Calculated properties

Formula	Symmetry	System	expt.	Theory	Remark	Result
lead bismuth osmium oxide PbBiOsO6	No. 163	-	-	r2SCAN meta-GGA	-	volume 15.0 Å³ per atom
HfIrAu intermetallic	No. 107	-	-	r2SCAN meta-GGA	-	unscreened plasma energy of free electrons 2.79 eV; least unscreened plasma energy over polarisations 2.25 eV; lowest plasmon 11.74 eV; sunlight absorbed by an opaque piece 52 %; daylight through a 10 nm film 33 %; width of hyperbolic range 0.00 eV
rhodium tin arsenide RhSnAs	No. 14	-	-	r2SCAN meta-GGA	-	states at the Fermi level per eV per atom of its element (Rh 4d) 0.31; states at the Fermi level per eV per atom of its element (Sn 5s) 0.031; states at the Fermi level per eV per atom of its element (Sn 5p) 0.39; states at the Fermi level per eV per atom of its element (As 4s) 0.030; states at the Fermi level per eV per atom of its element (As 4p) 0.43
beryllium cadmium zinc sulfide BeCd2ZnS4	No. 160	-	-	DFT (PBEsol)	without LO-TO splitting	highest zone-center phonon frequency 602 cm⁻¹
VHSeS	No. 160	-	-	r2SCAN+rVV10	-	quadrupole coupling size (S) 5.68 MHz; highest NQR line (S) 2.84 MHz
gadolinium vanadium oxide Gd5V2O12	No. 5	-	-	r2SCAN+U	-	rms displacement along one axis at 298 K (Gd) 0.064 Å; rms displacement along one axis at 298 K (V) 0.066 Å; rms displacement along one axis at 298 K (O) 0.077 Å
Ca3Fe2O7	P21	-	-	r2SCAN meta-GGA	the magnetic order is undecided	largest atomic moment 3.36 μB; magnetisation 0.00 T; lead of parallel spins over the best other order -1 meV per magnetic atom
Ca2ScNbO6	P21/c	at 600 K	-	r2SCAN meta-GGA	-	median free path (heat carriers) 12 nm; median speed (heat carriers) 3.8 km/s; median lifetime (heat carriers) 2.5 ps
B2 CoGa	-	ε_biax = +2% in the (111) plane	unstrained CoGa (Pm-3m): volume = 11.98 Å³/atom (diffraction)	HSE06 hybrid DFT	-	volume 11.7 Å³ per atom
BaAsSe3	No. 14	T/K = 600	-	r2SCAN+rVV10	-	cubic forces at classical thermal displacements percent of harmonic 27; four phonon percent of heat carrying phonons scattering 16; tunnelling percent of conductivity 30
Ba2SrIn2As4	C2/m	(010) surface, 4.3 Å film	-	HSE06 hybrid DFT	-	surface ionization energy 2.89 eV
La2Ag3Zn2 intermetallic	No. 63	-	-	r2SCAN meta-GGA	-	nearest neighbours (Ag–Zn) 2.67 Å; nearest neighbours (La–Ag) 3.15 Å
magnesium titanium oxide Mg3Ti2O7	No. 36	-	-	r2SCAN meta-GGA	-	elastic constant (C11) 311 GPa; elastic constant (C12) 91.1 GPa; elastic constant (C13) 115 GPa; elastic constant (C22) 286 GPa; elastic constant (C23) 101 GPa; elastic constant (C33) 326 GPa
Ca4MgAg3 intermetallic	No. 123	-	-	r2SCAN meta-GGA	-	density of states within about 0.4 eV of the Fermi level 0.704 states/eV per atom
Ca2BiMnO6	Cmc21	-	-	r2SCAN+U	-	magnetisation 0.16 T
Ti2WNi intermetallic	No. 225	-	-	PET-OMat-S (machine-learned potential)	-	longitudinal speed of sound in a polycrystal 5.219 km/s; transverse speed of sound in a polycrystal 2.684 km/s; elastic Debye temperature 365.5 K